Computed values

PbZn5S4Te2 (space group R3) | HSE | V/N 25 Å3/atom
Sn2Te5 (space group C2/m) | r²SCAN | V/N 37 Å3/atom
In4Te2SeS (space group R3m), +2.25% biaxial strain in the (0001) plane | HSE06+D3 | V/N 33 Å3/atom
La2InNiB2N2 (space group P-4m2) | SevenNet-0 (machine-learned potential) | V/N 14 Å3/atom
AgCdScSe3 (space group Cm) | LDA | V/N 26 Å3/atom
EuPo (space group Fm-3m) | GGA-PBEsol | V/N 35 Å3/atom [lab value: volume 37.93 Å³/atom (diffraction)]
LiBaBO3 (space group C2/m) | OFR2 | V/N 12 Å3/atom [lab value: LiBaBO3 (P21/c): volume 12.51 Å³/atom (diffraction)]
Zn2P2O7 (space group P2_1/c) | PET-OMat-S (machine-learned potential) | V/N 12 Å3/atom [lab value: Zn2P2O7 (C2/c): volume 11.02 Å³/atom (350 K, diffraction)]
CsLuTe2 (space group P6_3/mmc) | r2SCAN+rVV10 | V/N 37 Å3/atom
MoTeSe (space group P-3m1) | HSE06+D3 | V/N 21 Å3/atom
CaPdIn3 (space group I4mm) | r²SCAN | V/N 25 Å3/atom
CSe2 (space group P42/mnm) | r2SCAN+D3(BJ) | V/N 31 Å3/atom
Ag2ZnSiO4 (space group C2/m) | GGA-PBEsol | V/N 11 Å3/atom [lab value: Ag2ZnSiO4 (Pc): volume 12.98 Å³/atom (diffraction)]
Cd3Hg2S5 (space group R3m), -2% uniaxial strain along [0001] | Stillinger-Weber (force field) | V/N 25 Å3/atom
CaBeB2O5 (space group P2_1/c) | r²SCAN | V/N 9 Å3/atom [lab value: volume 9.16 Å³/atom (diffraction)]
ZrPtS4 (space group P2/m), -1% uniaxial strain along [001] | r2SCAN+D3(BJ) | V/N 20 Å3/atom